Simulation summary

HSE06+D3(BJ) predicts that S2 Se4 Ti1 Zr2 (P3m1) ((0001)-plane biaxial strain: +1%) has a calculated band gap of 0.69 eV. DFT (r2SCAN) gives Ca2 Cu1 F6 (Cmce) a volume of 12.8 Å³/atom. r²SCAN+rVV10 predicts that Al0.57Si0.36Mg0.07O1.645 glass (remark: a learned potential made the glass) has a mean Born charge (Al) of 2.74 e, a mean Born charge (Mg) of 2.07 e, a mean Born charge (O) of -1.73 e and a mean Born charge (Si) of 3.17 e. DFT (PBEsol) predicts that a neutral As-on-Ga antisite (next to 2 P and 2 Sb) in Ga4PAsSb2 (Pmm2) (32-atom cell, from the pure elements) has a formation energy of 1.35 eV. DFT (r2SCAN) predicts that the (112) surface of TaW2B4 (Immm) (remark: on (112), next to W) has a barrier to splitting adsorbed CO2 in r2SCAN of 1.05 eV, an energy of CO2's fragments side by side in r2SCAN of -1.25 eV and a transition-state energy for splitting CO2 in r2SCAN of 0.09 eV. DFT (r2SCAN) gives Sc4InBiO (Cmcm) a sizes of spin moments (with spin-orbit coupling, Sc) of 0.22 μB and a net spin moment (with spin-orbit coupling) of 1.69 μB per formula unit. TM gives cadmium oxide (Fm-3m) ((001)-plane biaxial strain: +0.8%) a volume of 13.3 Å³/atom. When unstrained CdO (Fm-3m) is measured, the volume is 12.94 Å³/atom (diffraction). DFT (r2SCAN) gives Ba3Rh7Si2 (R-3m) a field gradient Vzz (Si) of -3.46 ×10²¹ V/m² and a field gradient's asymmetry (Si) of 0.00. B3LYP predicts that substitutional vanadium on the Ga site (site 2 of 2) in 3R-gallium selenide (with 7.14% vanadium) has a calculated widest gap near the Fermi level of 2.239 eV, a calculated gap between filled and empty levels of 2.239 eV, a net spin moment of the cell of 2 μB and a largest spin moment on one atom of 1.935 μB. When undoped GaSe (R3m) is measured, the band gap is 2.1 eV (Photoluminescence). r²SCAN+U predicts that Co1 O14 S2 Tb2 Te2 (P-1) (remark: 4f levels left out) has a calculated least direct gap of 3.72 eV and a calculated band gap with spin-orbit coupling of 3.65 eV. r²SCAN+rVV10 gives Hg1 Sb2 (P-3m1) a shear modulus of 17.0 GPa, a Young's modulus of 43.6 GPa, a Poisson ratio of 0.28, a density of 8.61 g/cm³, a hydrostatic bulk modulus of 32.7 GPa and a universal anisotropy index of 2.6. DFT (r2SCAN) gives Al4 Hf3 Zn2 (C2/m) a mean Bader basin volume (Hf) of 16.2 Å³, a mean Bader basin volume (Zn) of 20.3 Å³ and a mean Bader basin volume (Al) of 16.0 Å³. DFT (r2SCAN) gives Ca1 O4 Sr1 Ti1 (I4mm) a powder d of 1.24 pm/V, a largest d with pump and harmonic polarised alike of 1.47 pm/V and a Miller ratio of 0.027 pm/V. strained cells' stresses (r²SCAN) gives half-Heusler HfPdSn (F-43m) a longitudinal modulus, as AMSET was given it of 222 GPa. HSE06 + SOC predicts that electrons in the conduction band of Ag1 Ga1 Mg2 S4 (I-42m) has a Seebeck coefficient at 900 K (doping 1e+18 per cm³) of -456 μV/K, a Seebeck coefficient at 900 K (doping 1e+19 per cm³) of -262 μV/K and a Seebeck coefficient at 900 K (doping 1e+20 per cm³) of -101 μV/K. DFT (r2SCAN) predicts that potassium sulfamate (Pbcm) has a field gradient Vzz (S) of 2.61 ×10²¹ V/m², a field gradient's asymmetry (S) of 0.07, a quadrupole coupling size (S) of 4.39 MHz and a highest NQR line (S) of 2.20 MHz. r²SCAN with HSE06 band edges gives hafnium disilicide deposited on β-Ga2O3(001) (remark: this method failed its lab check) an electron barrier of -0.02 eV and a hole barrier of 4.20 eV. r²SCAN+rVV10 with HSE06 band edges predicts that K on Zr's site in CsKZrS3 (C2/c) (in the growth that favours it most) (remark: further charges may be stable) has a formation energy with Fermi level at valence band top (charge +3) of -1.50 eV, a formation energy with Fermi level at valence band top (charge +2) of -0.54 eV, a formation energy with Fermi level at valence band top (charge +1) of 0.07 eV, a formation energy with Fermi level at valence band top (charge 0) of 1.50 eV and a formation energy with Fermi level at valence band top (charge -1) of 2.57 eV. hybrid DFT (HSE06) gives the (11-20) surface of In7Se10 (R32) (ending in Se over 2 Se, from the bulk band edges) a surface ionization energy of 6.28 eV. DFT (r2SCAN) gives Mn1 P1 Rh1 (P-62m) a mean on site force constant (Mn) of 101 N/m, a mean on site force constant (Rh) of 166 N/m and a mean on site force constant (P) of 176 N/m. r²SCAN with HSE06 band edges predicts that a N vacancy in Be2 N3 P1 (Cmc21) (8b (0.16 0.17 0.38), allowed μi giving the lowest defect E_form) (remark: further charges may be stable) has a formation energy with Fermi level at valence band top (charge +3) of -2.33 eV, a formation energy with Fermi level at valence band top (charge +2) of -1.78 eV, a formation energy with Fermi level at valence band top (charge +1) of -0.88 eV, a formation energy with Fermi level at valence band top (charge 0) of 3.93 eV, a formation energy with Fermi level at valence band top (charge -1) of 8.41 eV and a formation energy with Fermi level at valence band top (charge -2) of 13.45 eV. hybrid DFT (HSE06) predicts that Ti4InC2As (P-6m2) has a calculated band gap of 0.00 eV. DFT (r2SCAN) predicts that Gd1 Ge2 Na1 O6 (C2/c) has an electron density of states mass of 0.45 m_e, an effective density of conduction states at 300 K of 7.5e+18 per cm³, a distance to the next conduction band of its spin of 1.21 eV, a hole mass of 12 m_e, a hole density of states mass of 9.0 m_e and an effective density of valence states at 300 K of 6.8e+20 per cm³. DFT (r2SCAN) gives ferroelectric lithium niobate (R3c) a spontaneous polarisation of 83.5 μC/cm², a switching barrier upper bound of 32.5 meV/atom, a polar well depth upper bound of 32.5 meV/atom, an ideal switching field upper bound of 9.1 MV/cm and a non-polar reference's energy above the crystal of 32.5 meV/atom. In the lab, it shows a spontaneous polarisation of 71 μC/cm².